Computed values

According to PBEsol+D3(BJ), InAuI2 in C2/m has a bulk modulus of 22 GPa.
According to PBEsol, tetragonal HfTiAuCu in P4mm has a bulk modulus of 152 GPa.
At the r2SCAN level, monoclinic CoNi3Si4 in Pm shows a bulk modulus of 190 GPa.
At the PBEsol level, Ba2Se2S in P-1 shows a bulk modulus of 39 GPa.
At the PBEsol level, HfCo2P2 in P-3m1 shows a bulk modulus of 197 GPa.
According to r2SCAN, monoclinic potassium scandium pyrophosphate in P2_1/c has a bulk modulus of 44 GPa.
At the r²SCAN+rVV10 level, hexagonal Y2CTe in P6_3/mmc shows a bulk modulus of 94 GPa.
At the r2SCAN level, monoclinic TaPd2Cu2 in C2/m shows a bulk modulus of 201 GPa.
At the r²SCAN+rVV10 level, CdIn3AsSe4 in C2221 shows a bulk modulus of 37 GPa.
According to r2SCAN, cubic spinel Zn2GeO4 in Fd-3m has a bulk modulus of 195 GPa. As measured, Zn2GeO4 (R-3) has a bulk modulus of 117.8 GPa (powder, 295 K, synchrotron X-ray diffraction in a diamond anvil cell).
At the r2SCAN level, FeCo5Ge3 in P63/mcm shows a bulk modulus of 189 GPa.
According to PET-OMat-S (machine-learned potential), monoclinic W3Ta2NbAl2 in Pm has a bulk modulus of 199 GPa.
At the r2SCAN level, orthorhombic Na2CoF4 in Pbam shows a bulk modulus of 62 GPa.
According to PET-MAD-S 1.6 (machine-learned potential), hexagonal ordered RbCd0.5Hg0.5Sb in P-6m2 has a bulk modulus of 24 GPa.
At the r2SCAN level, rhombohedral Y3ScO6 in R-3 shows a bulk modulus of 156 GPa.
At the r2SCAN level, tetragonal LaAg4 in I4/mmm shows a bulk modulus of 77 GPa.
According to r2SCAN, tetragonal NbRuRhGa in I-4m2 has a bulk modulus of 238 GPa.
According to r2SCAN, Li2CoSnS4 in Pc has a bulk modulus of 42 GPa.
At the r2SCAN level, Sc4Sn3 in I-43d shows a bulk modulus of 74 GPa.
According to r2SCAN, TlSrPb2SnV3O12 in P-1 has a bulk modulus of 28 GPa.
According to r2SCAN, monoclinic FeNi4Pd in C2/m has a bulk modulus of 204 GPa.
According to r2SCAN, hexagonal InGaO3 in P63/mmc has a bulk modulus of 198 GPa.
At the r2SCAN level, orthorhombic Zn5Mn4O9 in Cmc2_1 shows a bulk modulus of 131 GPa.
According to r2SCAN, tetragonal YNi2Ge2 in I4/mmm has a bulk modulus of 130 GPa.
According to PET-MAD-S 1.6 (machine-learned potential), tetragonal ordered Cs0.5Na0.5LiSe in P4mm has a bulk modulus of 21 GPa.
According to r2SCAN, tetragonal VGa3 in I4/mmm has a bulk modulus of 131 GPa.
According to r2SCAN, Sr2RhIrAl4 in Amm2 has a bulk modulus of 63 GPa.
According to PBEsol, rhombohedral Pb4MgS2Se3 in R-3m has a bulk modulus of 58 GPa.
At the r2SCAN level, monoclinic Cs4Cu3F10 in C2 shows a bulk modulus of 32 GPa.
At the MACE-MPA-0 (machine-learned potential) level, rhombohedral Nb2Co3Ag2 in R3m shows a bulk modulus of 137 GPa.
According to r2SCAN, rhombohedral Fe2Be17 in R-3m has a bulk modulus of 128 GPa.
At the MACE-MPA-0 (machine-learned potential) level, trigonal ordered AlAs0.5Sb0.5 in P3m1 shows a bulk modulus of 61 GPa.